First-principles data

When layered LiCoO2 (R-3m) (-3% biaxial strain in the (10-10) plane, other dimensions held) is calculated with DFT (PBEsol), the strain energy per atom is 18.14 meV per atom. We ran r2SCAN, at 300 K with vibrations on O3-NaScO$_{2}$ and found that its vibrationally corrected r²SCAN volume at 300 K is 11.84 Å³/atom. In experiments on NaScO2 (R-3m), the volume is 11.77 Å³/atom (diffraction).